DFT results

Formula & Symmetry & System & Functional & Remark & Result & measured \\
\hline
Zr2VAl3 & R-3m, no. 166 & - & r2SCAN meta-GGA & - & volume 17.9 Å³ per atom & - \\
HfCr2N & Immm, no. 71 & - & DFT (PBEsol) & doubtful & net magnetic moment 0.10 μB per atom & - \\
Na3La2HoSe6 & C2/m, no. 12 & - & r2SCAN+rVV10 shifted to the HSE06 gap & 4f levels left out & onset of direct absorption at 1 per μm 3.42 eV; calculated onset above band gap 0.63 eV; onset of direct absorption at 10 per μm 3.50 eV; direct absorption at 589 nm 0.00 per μm; efficiency of an ideal solar cell 0.5 μm thick by direct absorption 1.6 % & - \\
Nb2Ir2InSb & I-42d, no. 122 & - & r2SCAN meta-GGA & - & nearest neighbours (Ir–Sb) 2.65 Å; nearest neighbours (Nb–Ir) 2.68 Å; nearest neighbours (Ir–In) 2.72 Å & - \\
Y5Fe2In4 & Pbam, no. 55 & - & r2SCAN meta-GGA & - & nearest neighbours (Fe–In) 2.80 Å; nearest neighbours (Y–Fe) 2.90 Å; nearest neighbours (Y–In) 3.19 Å & - \\
monoclinic tungstic oxide & P2_1/c, no. 14 & - & DFT (PBEsol) & doubtful: a label or description may not fit the structure that was computed & lattice constant a 7.630 Å & a = 7.297, b = 7.528, c = 7.68 Å (monoclinic, powder, P21/n setting, XRD Rietveld refinement, on the paper's own axes) \\
Ba2NpS4 & Pbam, no. 55 & - & r2SCAN+rVV10 & - & electrons per atom (filled shells, Ba 5p) 6.0; band centre from the valence band top (filled shells, Ba 5p) -12.22 eV; electrons per atom (filled shells, Np 6d) 2.3; electrons per atom (filled shells, Np 5f) 3.9; band centre from the valence band top (filled shells, Np 5f) -0.78 eV; electrons per atom (filled shells, S 3p) 5.0 & - \\
bismuth niobate & P2/c, no. 13 & - & SevenNet-0+D3(BJ) (machine-learned potential) & - & lowest optical phonon at the zone centre (negative if imaginary) 60.19 cm⁻¹ & - \\
MoH3F3 & R3m, no. 160 & at 8 GPa & rMS-RPBEl & - & mean electron effective mass 2.96 electron masses & - \\
calcium pyroborate & P2_1/c, no. 14 & - & r2SCAN shifted to the HSE06 gap & - & onset of direct absorption at 1 per μm 7.21 eV; calculated onset above band gap 0.68 eV; onset of direct absorption at 10 per μm 8.12 eV; direct absorption at 589 nm 0.00 per μm; efficiency of an ideal solar cell 0.5 μm thick by direct absorption 0.0 % & - \\
CuAlSnSe4 & I-4, no. 82 & - & r2SCAN+rVV10 & - & mean electron effective mass 0.20 electron masses & - \\
Ca2ZnO3 & Cmc2_1, no. 36 & conduction electrons & r2SCAN with spin–orbit coupling & - & Seebeck coefficient at 900 K (doping 1e+18 per cm³) -527 μV/K; Seebeck coefficient at 900 K (doping 1e+19 per cm³) -330 μV/K; Seebeck coefficient at 900 K (doping 1e+20 per cm³) -150 μV/K & - \\